DFT results

When Ag3BrCl3 [P21/m] is calculated with r²SCAN+rVV10, the average Bader charge of Ag is 0.68 e, the average Bader charge of Br is -0.37 e and the average Bader charge of Cl is -0.55 e.
We ran HSE06 on zinc-blende ZnTe(110) on a tetragonal InGaSb2(112) [zincblende (110)] substrate (remark: not checked against measurements) and found that its valence band offset ΔEv (positive if lower in InGaSb2) is -0.80 eV and its conduction band offset ΔEc (positive if lower in InGaSb2) is 1.13 eV.
We ran GAM on Bi6Se2S4Te3 [Cm, monoclinic] (remark: doubtful) and found that its hole conductivity effective mass (directional harmonic mean) is 1.084 m₀.
When bcc thorium is calculated with r²SCAN, the ħω_p is 6.34 eV, the rms band velocity at the Fermi level is 5.98 ×10⁵ m/s and the bulk resistivity × electron mean free path is 8.03 ×10⁻¹⁶ Ω m².
We ran r²SCAN on Cs2RbAgF6 [Fm-3m, cubic] and found that its mean Ag spin moment together with the spin it induces in its surroundings is 2 μ_B.
We ran r²SCAN+rVV10 shifted to the HSE06 gap on C5H10N10O2 [P-1, triclinic] and found that its index of refraction at 589 nm along a principal axis tilted 23° from a is 1.51, its principal refractive index at 589 nm (27° from b) is 1.78 and its n (λ = 589 nm, E at 12° to c) is 1.91.
When Sr5LaSe6 [C2/m, monoclinic] is calculated with r²SCAN+rVV10, the average interband dielectric loss factor ε″ over the 800–2500 nm band is 0.30.
We ran r²SCAN on Cs2LiMn(CN)6 [Fm-3m] and found that its minimum carbon–nitrogen bond distance d_min is 1.16 Å, its minimum manganese–carbon bond distance d_min is 1.96 Å, its minimum lithium–nitrogen bond distance d_min is 2.19 Å and its minimum cesium–nitrogen bond distance d_min is 3.79 Å.
We ran r²SCAN on Hf2Co3Al [P63/mmc] and found that its main component Vzz of the EFG tensor at Hf is 9.35 ×10²¹ V/m², its asymmetry parameter η of the Hf EFG tensor is 0.03, its Hf quadrupolar coupling constant CQ (absolute value) is 762 MHz, its highest NQR transition frequency for Hf is 163 MHz, its main component Vzz of the EFG tensor at Co is -2.78 ×10²¹ V/m² and its asymmetry parameter η of the Co EFG tensor is 0.45.
We ran r²SCAN on Sr2AlRuO6 [R-3m, rhombohedral] and found that its ρ is 5.51 g/cm3.
We ran r²SCAN+rVV10 with HSE06 band edges on I-42m Zr3GeO8(001) on P-3m1 SrZn2P2(0001) and found that its valence band offset ΔEv (positive if lower in SrZn2P2) is -4.42 eV and its conduction band offset ΔEc (positive if lower in SrZn2P2) is -0.15 eV.
We ran r²SCAN+rVV10 on the B2 YAg(100)/rhombohedral ScBO3(10-14) interface and found that its minimum distance across the interface d_min is 2.24 Å and its interfacial dipole energy is 0.36 eV.
When KTlAl2Br8 [R-3, rhombohedral] is calculated with r²SCAN+rVV10, the main component Vzz of the EFG tensor at Al is -0.38 ×10²¹ V/m², the asymmetry parameter η of the Al EFG tensor is 0.00, the Al quadrupolar coupling constant CQ (absolute value) is 1.33 MHz and the highest NQR transition frequency for Al is 0.399 MHz.
When VMo4GeSi2 [I4/mcm, tetragonal] is calculated with r²SCAN, the cell volume per atom is 14 Å^3/atom.
We ran r²SCAN+U on YTi15O24 [R-3, rhombohedral] and found that its ρ is 4.39 g/cm3 and its energy relative to competing phases is 19 meV/atom.
When PdRuCl6 [C2/m, monoclinic] is calculated with r²SCAN+rVV10 shifted to the HSE06 gap, the calculated E_onset − Eg is 0.14 eV, the direct absorption edge (α = 10 μm⁻¹) is 2.47 eV, the direct contribution to the absorption coefficient at 589 nm is 2.7 per μm and the limiting efficiency of a 0.5-micrometre-thick solar cell based on the direct absorption spectrum is 20.2 %.
When 1T-hafnium(IV) sulfide ([1-100], [11-20] shear strain component = +1.5%) is calculated with r²SCAN+D3(BJ), the lowest zone-center optical phonon frequency (negative if imaginary) is 155.5 cm^-1, the average κL at 300 K is 13.43 W m⁻¹ K⁻¹, the κ_lat ⊥ c at 300 K is 18.69 W m⁻¹ K⁻¹ and the Tr(κL)/3 at 300 K with zero isotopic mass variance is 13.53 W m⁻¹ K⁻¹.
We ran r²SCAN on Li2Cu2TiS4 [I-42m, tetragonal] and found that its average Bader charge of Li is 0.89 e, its average Bader charge of Cu is 0.49 e, its average Bader charge of Ti is 1.70 e and its average Bader charge of S is -1.11 e.
We ran r²SCAN+rVV10 on CdZnTeSe [R3m, rhombohedral] and found that its minimum zinc–selenium bond distance d_min is 2.56 Å, its minimum cadmium–selenium bond distance d_min is 2.62 Å and its minimum zinc–tellurium bond distance d_min is 2.62 Å.
We ran r²SCAN on Ca2ZrPt7P3 [I-4m2] (remark: metallic, and in good metals electrons carry most of the heat) and found that its B/G is 2.94, its compressional wave velocity is 4.43 km s⁻¹, its sound velocity vT (shear mode) is 2.14 km s⁻¹, its average elastic wave velocity vm is 2.41 km s⁻¹, its ΘD is 277 K and its κph,min is 0.73 W m⁻¹ K⁻¹.
We ran r²SCAN on Ba3WN4 [Pnma] and found that its energy above the convex hull is 28 meV/atom, its E_coh is 5.27 eV/atom, its ρ is 6.81 g/cm3 and its heat of formation with spin-orbit effects included is -1.105 eV/atom.
We ran r²SCAN+rVV10 on rock-salt cadmium(II) telluride [Fm-3m, cubic] and found that its cell volume per atom is 28 Å^3/atom. As measured, CdTe (F-43m) has a volume of 34.01 Å³/atom (diffraction).
We ran r²SCAN on Al6PAs2Sb3 [Cm, monoclinic] and found that its effective mass of electrons is 0.34 m₀.
We ran r²SCAN+rVV10 on a self-trapped electron polaron in K2GeSe3 [P-1, triclinic] and found that its energy gain upon self-trapping is 0.30 eV, its trap level below the conduction band edge is 1.04 eV, its structural distortion energy ΔE_dist is 0.74 eV and its migration barrier is 0.21 eV.